BeAlO(BO$_3$) (P2$_1$, No. 4)
functional: HSE06
calculated energy gap: 6.4 eV

Li4CoH4 (I4/m)
functional: r2SCAN+rVV10
calculated energy gap: 0.0 eV

LiBiS$_2$ (I4$_1$/amd, No. 141)
functional: HSE06
calculated energy gap: 1.1 eV

ZnBeCr$_4$S$_8$ (F$\bar{4}$3m, No. 216)
functional: HSE06
calculated energy gap: 2.4 eV

Li$_2$SrHfF$_8$ (I$\bar{4}$, No. 82)
functional: HSE06
calculated energy gap: 9.5 eV

LiOsF$_6$ (R$\bar{3}$, No. 148)
functional: r2SCAN
calculated energy gap: 2.1 eV

YScGaN$_3$ (P3m1, No. 156)
functional: HSE06
calculated energy gap: 1.8 eV

cuprite Cu$_2$O, under 8 GPa
functional: PW91
calculated energy gap: 0.7 eV
expt.: Cu2O (Pn-3m) at ambient pressure: band gap = 2.17 eV (300 K, direct)

CrO(OH) (Pmn21)
functional: r2SCAN+rVV10
calculated energy gap: 2.4 eV
expt.: CrO(OH) (phase not stated): optical gap = 3.0 eV (n-type inner layer of passive film on Cr, pH 8.5 buffer, photocurrent spectroscopy)

Cs$_3$AgO (P6$_3$/mmc, No. 194)
functional: PBE
calculated energy gap: 1.4 eV

Pd$_7$Be (R3, No. 146)
functional: r2SCAN
calculated energy gap: 0.0 eV

MgB$_7$ (Imma, No. 74)
functional: r2SCAN+rVV10
calculated energy gap: 1.7 eV
expt.: band gap = 1.9 eV (single crystal, UV-vis spectroscopy)

lonsdaleite Ge, (0001) plane strained biaxially by +1.2%
functional: HSE06
calculated energy gap: 0.2 eV

Li$_2$HF (R$\bar{3}$m, No. 166)
functional: HSE06
calculated energy gap: 6.1 eV

CaAl2 (P6/mmm), started as P6/mmm
functional: LDA
calculated energy gap: 0.0 eV

rhombohedral BiI3 (R-3)
functional: DD-r2SCANH with spin-orbit coupling
calculated energy gap: 2.2 eV
expt.: band gap = 1.73 eV (hexagonal, 298 K)

LuOF (R-3m)
functional: GW (G0W0@r2SCAN)
calculated energy gap: 7.2 eV

AlBPSb (P3m1, No. 156), at the lattice parameters of GaBPSb
functional: HSEsol
calculated energy gap: 1.3 eV

wurtzite ZnS (P63mc), at 7.5 GPa
functional: HSE06@PBE
calculated energy gap: 3.9 eV
expt.: ZnS (2H, P63mc) at ambient pressure: band gap = 3.91 eV (2 K, gap at Gamma)

ordered Ga$_{0.5}$Al$_{0.5}$P$_{0.5}$Sb$_{0.5}$ (Pmm2, No. 25), -3.6% uniaxial strain parallel to [010]
functional: HSE06
calculated energy gap: 0.6 eV

Li$_2$SrNi$_2$Si$_2$ (R$\bar{3}$m, No. 166)
functional: r2SCAN
calculated energy gap: 0.0 eV

PbSeO$_3$ (P2$_1$/m, No. 11)
functional: LDA
calculated energy gap: 2.6 eV
expt.: band gap = 3.17 eV

Cu2TlInSe2S2 (C2), 1 + 1 superlattice
functional: LDA
calculated energy gap: 0.0 eV

CuPdF$_4$ (P2$_1$, No. 4)
functional: r2SCANh
calculated energy gap: 2.2 eV